With r²SCAN, we obtain for chalcopyrite ZnGeP2 [I-42d] (at 600 K) a heat-carrier mean free path (median) of 210 nm, a median group velocity of heat-carrying phonons of 3.3 km s⁻¹ and a median phonon scattering time for heat-carrying modes of 51 ps.
Calculations on YGeSe [P4/nmm] with r²SCAN yield an unscreened Drude plasma frequency ħω_p of 5.33 eV, a smallest principal Drude plasma energy ħω_p of 0.93 eV, a position of the lowest plasmon resonance of 17.03 eV, a plasmonic figure of merit −ε′/ε″ at 633 nm of 0.36 and a percentage of solar radiation absorbed by an opaque slab of 47 %.
Calculations on C19H17NaO19Zn3 [P1, No. 1] with r2SCAN+rVV10 yield an electron band mass of 27.00 m0.
With r²SCAN, we obtain for VMoRh [P4/nmm, No. 129] a density of states at the Fermi level of 0.54 per eV per atom.
With AMSET without the carriers' screening of phonons (r2SCAN's bands fitted to HSE06's, with spin-orbit coupling), we obtain for layered hexagonal MgMoN2 a p-type carrier mobility at 900 K computed with AMSET of 55 cm²/(V s), a maximum p-type power factor at 900 K from AMSET of 15.6 μW/(cm K²), an AMSET thermopower at 900 K for 10¹⁹ cm⁻³ hole doping of 333 μV/K, a p-type zT_max at 900 K for an assumed κ_lat of 0.84, an AMSET hole mobility along the second-best axis at 900 K of 71 cm²/(V s) and a 1/τ_POP (holes, pure crystal, 900 K) of 68.8 per ps.
Calculations on In0.5Ga0.5As0.25P0.75/In0.25Ga0.75As, strained to GaAs (001) with HSE06+SOC yield a CBO (In0.25Ga0.75As − In0.5Ga0.5As0.25P0.75) of -0.285 eV, a VBO (In0.5Ga0.5As0.25P0.75 − In0.25Ga0.75As) of -0.397 eV, a calculated bandgap of In0.5Ga0.5As0.25P0.75 of 1.632 eV and a calculated bandgap of In0.25Ga0.75As of 0.950 eV.
Calculations on KIn3As2Se2 [I-4m2, No. 119] with G0W0 with spin-orbit coupling yield a calculated VBM–CBM gap of 1.2 eV.
With HSE06, we obtain for KNaNbF6 [C2/c] a calculated VBM–CBM gap of 2.3 eV.
Calculations on CaLa6Zn5 [Cmmm, No. 65] with r²SCAN yield a shortest La–Zn distance of 3.16 angstrom and a shortest Ca–La distance of 3.43 angstrom.
With r2SCAN+rVV10, we obtain for Y5GeS4 [I4/m, No. 87] a net magnetic moment μ of 0.0 Bohr magnetons per atom.
With HSE06, we obtain for YNiO3 [P63cm] a maximum magnitude of the atomic-sphere moment μ(Ni) of 1.01 μ_B. As measured, YNiO3 (monoclinic distorted perovskite, insulating state, P21/c) has an ordered moment of 0.7 μB (powder, for Ni).
With r²SCAN, we obtain for NiPd3Cu2 [Cmmm, No. 65] a Js of 0.23 T and a spin polarisation at the Fermi level of -54 %.
With r²SCAN, we obtain for Mg3HfZr [P63mc] a worst-axis ρ0λ of 32.4 ×10⁻¹⁶ Ω m².
With r²SCAN, we obtain for the Hg 4f level in α-HgS (reference: mercury, in space group 166) an electron binding energy with the valence band edge Ev taken as zero of 99.62 eV, a chemical shift of the core level of -0.28 eV, a ΔBE (initial-state contribution) of -0.98 eV and a screening contribution to ΔEB of 0.70 eV.
Calculations on Ge on Al's site in TiFeIrAl [F-43m] with HSE06 yield a charge-state transition level (0/+1) referenced to the VBM of 0.76 eV and a charge-state transition level (0/+1) under the CBM of 0.86 eV.
Calculations on V2Pd5 [C2/c, No. 15] with r²SCAN yield a density of electronic states g(E) within roughly 0.4 eV on either side of the Fermi level of 0.884 states/eV per atom, a spin polarisation near the Fermi level of 29.66 % and a largest on-site spin moment of 1.425 μ_B.
Calculations on BaSm2FeS5 [I4/mcm, No. 140] with r²SCAN yield a mean atoms-in-molecules (AIM) basin volume for Ba of 25.6 Å^3, a mean atoms-in-molecules (AIM) basin volume for Sm of 17.3 Å^3, a mean atoms-in-molecules (AIM) basin volume for Fe of 12.3 Å^3 and a mean atoms-in-molecules (AIM) basin volume for S of 26.5 Å^3.
With HSE06+SOC, we obtain for CB electrons in BiGaO3 [P4mm, No. 99] a highest power factor normalised by the relaxation time at 300 K of 2.6 ×10¹⁰ W/(m K² s), a highest power factor normalised by the relaxation time at 600 K of 7.1 ×10¹⁰ W/(m K² s) and a highest power factor normalised by the relaxation time at 900 K of 13 ×10¹⁰ W/(m K² s).
With r²SCAN, we obtain for Sr2InGaO5 [Cmc21] (at 600 K) a lattice thermal conductivity along the a axis within a single 100 nm grain of 3.2 W m-1 K-1, a b-axis lattice thermal conductivity of a single 100 nm grain of 1.7 W m-1 K-1 and an intragrain lattice thermal conductivity along c for a grain size of 100 nm of 1.5 W m-1 K-1.
Calculations on Nb2Pd [I4/mcm, No. 140] with LDA yield a density of electronic states g(E) within roughly 0.4 eV on either side of the Fermi level of 1.013 states/eV per atom.
Calculations on Sc4SiN2S [P-6m2] with r²SCAN yield a plasma frequency of 3.40 eV, an rms Fermi velocity ⟨v_F²⟩^(1/2) of 4.81 ×10⁵ m/s, a ρ0 × λ of 20.9 ×10⁻¹⁶ Ω m², a plasma frequency along the direction where it is lowest of 0.85 eV, a maximum Drude plasma frequency of 4.12 eV and an electrical resistivity times electron mean free path (ρ·λ) for transport along the best axis of 14.3 ×10⁻¹⁶ Ω m².
Calculations on CB electrons in CuCd2GaSe4 [I-42m, No. 121] with HSE06+SOC yield a highest power factor normalised by the relaxation time at 300 K of 1.3 ×10¹⁰ W/(m K² s), a highest power factor normalised by the relaxation time at 600 K of 3.6 ×10¹⁰ W/(m K² s) and a highest power factor normalised by the relaxation time at 900 K of 6.5 ×10¹⁰ W/(m K² s).
Calculations on EuBiO2F [P21/m] with r²SCAN yield a magnetic moment at the Eu site of 6.45 μ_B.
With r²SCAN, we obtain for CaMgGa [P-62m, No. 189] a ratio of absorption cross-section to particle volume for a small sphere suspended in water at wavelengths of 400 to 700 nm of 18 μm²/μm³ and a ratio of absorption cross-section to particle volume for a small sphere suspended in water at wavelengths of 700 to 1350 nm of 4.9 μm²/μm³.